YLa₂Sr₂BaTe₆ (P3̄m1, #164) was studied in r²SCAN+rVV10, where its formation energy equals -1.9 eV atom⁻¹. InAuHf₄N₂ (P6̄m2, #187) was studied in DFT (r2SCAN), where its formation energy equals -1.2 eV atom⁻¹. Within DFT (PBEsol), Ga5N2PSb2 (R3m) is found to have a formation energy of 0.0 eV atom⁻¹. Within r²SCAN+SOC, InAuLaSr (F4̄3m, #216) is found to have a formation energy of -0.7 eV atom⁻¹. Within hybrid DFT (HSE06), PbBe₃S₄ (P4̄3m, #215) is found to have a formation energy of -0.6 eV atom⁻¹. AgCuCdSiSe4 (I-4) was studied in DFT (r2SCAN), where its formation energy equals -0.5 eV atom⁻¹. YGG (Ga₅Y₃O₁₂) was studied in BLYP, where its formation energy equals -2.6 eV atom⁻¹. Within r²SCAN+rVV10, SnAu₂S₃ (Cmc2₁, #36) is found to have a formation energy of -0.2 eV atom⁻¹. Within SOGGA, Sc₄Ba₃O₉ (R3̄, #148) (remark: doubtful: it includes the strain energy of another functional's geometry) is found to have a formation energy of -3.3 eV atom⁻¹. Cd5ZnS4Se2 (P3m1) was studied in PET-OMAD-S+D3(BJ) (machine-learned potential), where its formation energy equals -0.6 eV atom⁻¹. Within rVV10, phenakite (Be₂SiO₄) is found to have a formation energy of -2.9 eV atom⁻¹. Measurements on it find a formation enthalpy of -2149.3 kJ/mol, or -3.1823 eV/atom (phenacite, 298 K). Within DFT (r2SCAN), Au₄Ag₅Cu₂ (P2/m, #10) is found to have a formation energy of 0.0 eV atom⁻¹. Within DFT (r2SCAN), Ni₃Hf (P6₃/mmc, #194) is found to have a formation energy of -0.5 eV atom⁻¹. Within hybrid DFT (HSE06), BaAl2O4 (P6322) is found to have a formation energy of -3.2 eV atom⁻¹. Experiment gives BaAl2O4 (hexagonal, P63) a formation enthalpy of -2324.2 kJ/mol (298 K). SnPtSe₄ (C2/m, #12) was studied in r²SCAN+rVV10, where its formation energy equals -0.5 eV atom⁻¹. PbSi₄C₄Sn (P3m1, #156) was studied in r²SCAN-L, where its formation energy equals 0.2 eV atom⁻¹. Within DFT (r2SCAN), PtSnTi₂Se₈ (P2/m, #10) (remark: doubtful: it includes the strain energy of another functional's geometry) is found to have a formation energy of -0.8 eV atom⁻¹. HfSn₂F₈ (C2/m, #12) was studied in hybrid DFT (HSE06) (remark: doubtful: it includes the strain energy of another functional's geometry), where its formation energy equals -3.0 eV atom⁻¹. Within DFT (r2SCAN), Zn₃As₂ (P4₂/nmc, #137) is found to have a formation energy of -0.2 eV atom⁻¹. Measurements on it find a formation enthalpy of -136 kJ/mol. Zr₃GeN (Cmcm, #63) was studied in DFT (r2SCAN), where its formation energy equals -1.3 eV atom⁻¹. Within revTPSS, B2 MgY is found to have a formation energy of -0.1 eV atom⁻¹. When it is measured, the formation enthalpy is -25.2 kJ/mol (powder). Within r²SCAN+rVV10, SnHf₂O₆ (P2₁/c, #14) is found to have a formation energy of -3.2 eV atom⁻¹. Pd₄Rb₃F₁₂ (R3̄m, #166) was studied in DFT (r2SCAN), where its formation energy equals -2.0 eV atom⁻¹. Within BLYP, ReHfSi (P6̄2m, #189) (remark: doubtful: it includes the strain energy of another functional's geometry) is found to have a formation energy of -0.6 eV atom⁻¹. CuAsO₄ (C2/c, #15) was studied in r²SCAN+U, where its formation energy equals -1.0 eV atom⁻¹. Within DFT (r2SCAN), In₈N₅P₃ (P3m1, #156) is found to have a formation energy of 0.0 eV atom⁻¹. Within B3LYP, Sn₁₅AcLaBa₁₅O₄₈ (P1, #1) is found to have a formation energy of -2.3 eV atom⁻¹. InAuMgS₂ (P2₁/m, #11) was studied in r²SCAN+rVV10, where its formation energy equals -0.9 eV atom⁻¹. Nb₂SrCS₂ (P4/mmm, #123) (treated as non-magnetic) was studied in DFT (r2SCAN), where its formation energy equals -0.9 eV atom⁻¹. Ru₃Y₂Ge (R3̄m, #166) was studied in DFT (r2SCAN), where its formation energy equals -0.5 eV atom⁻¹. ZnCu₂SiSeS₃ (Cm, #8) was studied in r²SCAN+rVV10, where its formation energy equals -0.6 eV atom⁻¹. ordered Hg₀.₂₅Mg₀.₇₅Se₀.₇₅Te₀.₂₅ (P3m1, #156) was studied in r²SCAN+rVV10, where its formation energy equals -1.1 eV atom⁻¹.